In experiments on MoP2 (C2/m), c = 7.472 Å (X-ray diffraction, on the paper's own axes). Calculations on MoP2 (molybdenum diphosphide) [C2/m] (-1.2% [001] uniaxial strain) with r²SCAN yield a lattice constant a of 8.482 Å, a lattice constant b of 3.180 Å, a lattice constant c of 7.400 Å, a density of 6.001 g/cm³, a mean distance to the nearest neighbour of 2.387 Å and a shortest distance from Mo to its first shell of neighbours of 2.453 Å.

Calculations on the complex formed by an aluminum dopant on a silicon site and an yttrium dopant on a hafnium site in HfSiO4 (hafnium orthosilicate) [I4_1/amd] with r²SCAN yield a lowest energy found relative to the nearest pair (charge -2, 4.65 Å apart) of -0.26 eV.

With r2SCAN+rVV10, we obtain for the TaAs2(10-1)/PbSe(100) interface (remark: this method failed a lab check: work of separation) a work of separation of 0.51 J/m².

With r2SCAN+U, we obtain for Cs2AcPuO6 [Fm-3m] an electrons per atom (filled shells, Cs 5p) of 5.8, a band centre from the valence band top (filled shells, Cs 5p) of -6.53 eV, an electrons per atom (filled shells, Ac 6d) of 1.1, a band centre from the valence band top (filled shells, Ac 6d) of -2.66 eV, an electrons per atom (filled shells, Ac 5f) of 0.5 and a band centre from the valence band top (filled shells, Ac 5f) of -2.11 eV.

Experiment gives LaBr3 (P63/m) a cohesive energy of 4.32 eV per atom (heats of formation). Experiment gives LaBr3 (hexagonal, P63/m) a density of 5.1 g/cm³ (298 K). Calculations on LaBr3 (lanthanum(III) bromide) [Cmcm] with r2SCAN+rVV10 yield an energy above hull of 15 meV/atom, a cohesive energy of 4.45 eV/atom and a density of 5.13 g/cm³.

Calculations on cubic Hf3N4 [I-43d] with MGGAC yield a mean electron effective mass of 0.40 m_e.

As measured, Ti3SiC2 (P63/mmc) has a shear modulus of 133 GPa, a Young's modulus of 330 GPa (approximate value), a Poisson's ratio of 0.192 (polycrystal, 298 K, resonant ultrasound spectroscopy), a density of 4.5 g/cm³ (312 MAX phase) and a bulk modulus of 190 GPa. Calculations on α-titanium silicocarbide with r²SCAN yield a shear modulus of 148 GPa, a Young's modulus of 354 GPa, a Poisson ratio of 0.20, a density of 4.51 g/cm³, a hydrostatic bulk modulus of 193 GPa and a universal anisotropy index of 0.02.

With r²SCAN, we obtain for In4 Pd1 Zr3 [P4/mmm] an absorption of a small sphere in water (400 to 700 nm) of 15 μm²/μm³ and an absorption of a small sphere in water (700 to 1350 nm) of 6.8 μm²/μm³.

Calculations on C8 Lu1 Mo4 Sc3 [R-3m] with r²SCAN yield a volume of 11.3 Å³/atom.

With r2SCAN+U, we obtain for Bi1 Ni1 O6 Sr2 [I4/m] a mean on site force constant (Sr) of 101 N/m, a mean on site force constant (Bi) of 444 N/m, a mean on site force constant (Ni) of 299 N/m and a mean on site force constant (O) of 145 N/m.

Calculations on the (010) surface of As1 Rh1 S1 [Pca2_1] (S-terminated, with Rh beneath) with r²SCAN yield a filled surface states above valence top of 0.26 eV, an empty surface states below conduction bottom of 0.28 eV and a tensile surface stress averaged over directions of 0.6 N/m.

Calculations on Tm11Rh4In9 [Cmmm] with r²SCAN yield a density of 9.86 g/cm³, an energy above competing phases of -61 meV/atom and a states at Fermi level of 0.46 per eV per atom.

With r2SCAN+U, we obtain for In2 O6 V1 Zn1 [P1] a vibrational free energy (50 K) of 64 meV/atom, a vibrational free energy (100 K) of 62 meV/atom, a vibrational free energy (200 K) of 53 meV/atom, a vibrational free energy (298 K) of 36 meV/atom, a vibrational free energy (600 K) of -52 meV/atom and a vibrational free energy (1000 K) of -225 meV/atom.

With PET-OMAD-S (machine-learned potential), we obtain for TaHfWMo [F-43m] a longitudinal speed of sound in a polycrystal of 3.935 km/s, a transverse speed of sound in a polycrystal of 1.622 km/s and an elastic Debye temperature of 212.3 K.

Calculations on C6 Cs2 N6 Pt1 [P-31m] with GW (G0W0 from HSE06) yield a computed smallest direct gap of 9.798 eV.

With AM05, we obtain for NaO3 (sodium ozonide) [P2_1] (10 GPa) (remark: doubtful: the cells may differ in a second way, such as a distortion that only some of them made, so their differences needn't come from the stated change) a density of states within about 0.2 eV of the Fermi level of 0.537 states/eV per atom.

Calculations on a bilayer with PtSeTe on top of HfSSe with r2SCAN+rVV10 with HSE06 band edges (remark: unreliable, as it has next to no gap; this method failed a lab check: barrier for holes) yield a hole barrier from the lower sheet into the upper of -1.243 eV.

With PBEsol, we obtain for langasite-type Ca3Al3Si2NbO14 (remark: doubtful) a hole mass (harmonic mean over directions) of 2.934 m_e.

With r²SCAN, we obtain for Ag1 Sn2 Sr2 [C2/m] a resistivity times mean free path along worst axis of 64.1 ×10⁻¹⁶ Ω m².

With r²SCAN, we obtain for Rh2TiAl [Fm-3m] (remark: elastically unstable) a density of 8.31 g/cm³.

Calculations on Cs2 Te3 [Cmc2_1] (-1% [100] uniaxial strain) with MACE-MPA-0 (machine-learned potential) yield an energy relative to the unstrained cell of 0.176 meV/atom and a uniaxial stress, positive in tension of -0.108 GPa.

Calculations on CrCoRuGe [F-43m] with r2SCAN with spin–orbit coupling yield an orbital moments (spins along a, Cr) of -0.009 μB, an orbital moments (spins along a, Co) of 0.029 μB and an orbital moments (spins along a, Ru) of 0.025 μB.

In experiments on MoO3 (Pnma), the formation enthalpy is -180 kcal/mol. Calculations on MoO3 [P212121] with HSE06 yield a formation energy of -1.79 eV/atom.

With r²SCAN, we obtain for AuSb2P [Pmm2] a plasma frequency of 6.81 eV, a rms Fermi velocity of 12.1 ×10⁵ m/s, a resistivity times mean free path of 13.1 ×10⁻¹⁶ Ω m², a lowest plasma frequency of 6.24 eV, a highest plasma frequency of 7.30 eV and a resistivity times mean free path along best axis of 11.7 ×10⁻¹⁶ Ω m².